1. Mo(110) contact on 4H-SiC(0001) with Si replaced by Al at the interface, 1.22×10¹⁴/cm²: r²SCAN (remark: the cell has a built-in field; a lone dopant may differ; an idealized interface; this method failed its lab check on Si and Ge) Schottky barrier height for electrons 2.10 eV, p-type Schottky barrier height 0.50 eV
2. hexagonal C3Ca3N3Rh [No. 176], conduction electrons: HSE06 + SOC Seebeck coefficient α for a doping density of 1e+18/cm³ at 300 K -467 μV K⁻¹, Seebeck coefficient α for a doping density of 1e+19/cm³ at 300 K -272 μV K⁻¹, Seebeck coefficient α for a doping density of 1e+20/cm³ at 300 K -105 μV K⁻¹, Seebeck coefficient α for a doping density of 1e+21/cm³ at 300 K -25 μV K⁻¹
3. rhombohedral S3Sc2 [No. 167], +1.6% (11-20) biaxial strain, out-of-plane dimension fixed: RS-DDH calculated minimum direct energy gap 2.792 eV; vs measured: S3Sc2 (Fddd): optical gap 2.53 eV (at an unstated temperature, by diffuse reflectance, on a powder)
4. monoclinic CaGa2O4: r²SCAN MFP below which phonons contribute 50% of κ_lat at 300 K (r²SCAN, BTE) 29.9 nm, four-phonon contribution to the total scattering rate of heat-carrying phonons at 300 K (BTE, r2SCAN) 14.9 %
5. tetragonal Al4AuRh3 [No. 123]: r²SCAN (remark: metallic, and in good metals electrons carry most of the heat) bulk-to-shear modulus ratio 2.29, compressional wave velocity 5.73 km s⁻¹, transverse sound velocity 3.01 km s⁻¹, Debye-averaged speed of sound 3.37 km s⁻¹, Debye temperature θ_D 417 K, theoretical minimum κ_L 1.1 W/m-K
6. LiGa(NH2)4 [P21/c]: r2SCAN+rVV10 single-crystal elastic constant C44 6.9 GPa, single-crystal elastic constant C55 7.8 GPa, single-crystal elastic constant C66 8.9 GPa, single-crystal elastic constant C15 -4.3 GPa, single-crystal elastic constant C25 0.5 GPa, single-crystal elastic constant C35 1.8 GPa
7. monoclinic I6Tl3Y [No. 5]: r2SCAN+rVV10 m_h* (∥ b) 0.49 m0, hole effective mass m_h* at 4° from the (100) normal 0.60 m0, m_h at 4° to [001] 1.4 m0
8. hexagonal BSc [No. 187]: r²SCAN volumetric mass density 3.42 g/cm^3, formation energy with respect to competing phases 10 meV/atom, cohesive energy 5.78 eV/atom, N(E_F) 0.42 per eV per atom
9. tetragonal Hf2In5 [No. 127]: r²SCAN ρ (I ∥ a) at 300 K 66 μΩ cm, electrical resistivity along the c axis at 300 K 15 μΩ cm
10. orthorhombic ordered Ag2Se2.5S0.5 [No. 59], (101) slab: r²SCAN surface energy 0.2 J m⁻²
11. amorphous Zr2Al2O7, As on Al's site: HSE (remark: this method missed its lab check; a learned potential made the glass) σ[ε_vert(+1→+2) − E_VBM] over sites 0.45 eV, σ[ε_vert(+1→0) − E_VBM] over sites 0.41 eV, σ[ε_vert(0→+1) − E_VBM] over sites 0.27 eV, σ[ε_vert(-1→0) − E_VBM] over sites 0.48 eV
12. triclinic Al4MgTe7 [No. 1]: HSEsol calculated smallest direct gap 2.38 eV, calculated band gap with SOC 2.14 eV, volumetric mass density 4.52 g/cm^3, formation energy with respect to competing phases 6 meV/atom
13. orthorhombic Cl4SSeSnZn2 [No. 25]: HSE calculated E_gap 1.8 eV
14. cubic AgGeY [No. 216], temp. 600 K: r²SCAN frequency below which phonons contribute 50% of κ_L in 100 nm grains 45 cm^-1, frequency below which phonons contribute 90% of κ_L in 100 nm grains 139 cm^-1
15. monoclinic GeLa4SbTe2 [No. 10]: r2SCAN+rVV10 absolute value of the nuclear quadrupole coupling constant of antimony 27.1 MHz, highest pure quadrupole resonance frequency of antimony 7.66 MHz
16. rhombohedral Ca2O16Zr7 [No. 148]: r²SCAN (remark: without LO-TO splitting) top zone-centre optical mode 785 cm^-1
17. orthorhombic Cu2GeS2Se2Zn [No. 31], nitrogen on the sulfur site, 2a site at x = 0, y = 0.34, z = 0.11, growth conditions giving the lowest defect formation energy: r2SCAN with HSE06 band edges energy of formation for net charge 0 with the electron chemical potential at the VBM 2.91 eV, energy of formation for net charge -1 with the electron chemical potential at the VBM 3.01 eV
18. stibivanite-2O (O5Sb2V), temp. 300 K: r2SCAN+U lattice thermal conductivity κ_L in the a direction 5.0 W/m-K, lattice contribution to the b-axis thermal conductivity 1.8 W/m-K, lattice thermal conductivity along [001] 0.96 W/m-K
19. tetragonal AcO4Pa [No. 141], (111) slab: r²SCAN surface energy 0.8 J m⁻²
20. tetragonal Ga9Ge2NiSm2 [No. 129]: r²SCAN plasma energy ħω_p 3.02 eV, Fermi velocity v_F (rms) 5.18 ×10⁵ m/s, λ × ρ_0 31.0 ×10⁻¹⁶ Ω m², plasma frequency along the direction where it is lowest 2.05 eV, largest principal plasma frequency 3.40 eV, ρλ product along the best axis 24.7 ×10⁻¹⁶ Ω m²
21. trigonal C10Mo4Sc4TaTi [No. 164]: r²SCAN volumetric mass density 6.89 g/cm^3, formation energy with respect to competing phases 16 meV/atom, cohesive energy 6.92 eV/atom, N(E_F) 0.48 per eV per atom
22. Cu6Zn2Si [C2/m]: r²SCAN absorption cross section per unit volume of a small sphere in water from 400 to 700 nm 21 μm²/μm³, absorption cross section per unit volume of a small sphere in water from 700 to 1350 nm 2.3 μm²/μm³
23. rhombohedral AcPaPb2Se6 [No. 146]: r2SCAN+rVV10 NN Pa–Se separation 2.76 Å, NN Pb–Se separation 2.99 Å, NN Ac–Se separation 3.05 Å
24. triclinic C14H14IN3 [No. 2]: r2SCAN+rVV10 electron effective mass m* 3.60 m0
25. tetragonal LaNiPdSb2 [No. 129]: r²SCAN average partial charge on lanthanum by Bader partitioning 1.58 e, average partial charge on nickel by Bader partitioning -0.43 e, average partial charge on palladium by Bader partitioning -0.62 e, average partial charge on antimony by Bader partitioning -0.27 e
26. tetragonal SeSn [No. 87]: PET-OMat-S (machine-learned potential) average volume per atom 36 Å³/atom; vs measured: SeSn (Fm-3m): volume 27.27 Å³/atom (diffraction)
27. monoclinic Cl6K2NaPu [No. 14]: r2SCAN+U magnetic moment 0.5 μB per atom
28. rhombohedral Ce2CoRu3 [No. 166]: r²SCAN L* 84, CIE a* -1, CIELAB b* (+ yellow, − blue) 2, C* 2
29. P63/mmc AlTi4N3(0001) on Imma Zn2SnO4(101) [spinel (111)]: r2SCAN+rVV10 shortest nearest-neighbour distance across the interface 2.05 Å, interfacial dipole shift 0.902 eV
30. cubic Cu4In8LiRh3 [No. 221], (110) slab: r²SCAN (remark: on the LiRhCu2In4 side of (110), C next to Rh, O to In and Li) r2SCAN final-state (FS) energy of CO2 split into neighbouring adsorbates -1.05 eV
31. CsZnSbBr5Cl [P1]: r²SCAN average high-frequency dielectric constant 3.361, mean long-wavelength refractive index 1.833
32. Au2Cu3InSn6 [Cm], neutral Cu vacancy (next to 1 Au, 1 Cu and 6 Sn), 36-atom cell, from the pure elements: HSE (remark: doubtful: it includes the strain energy of another functional's geometry) E_f 0.4 eV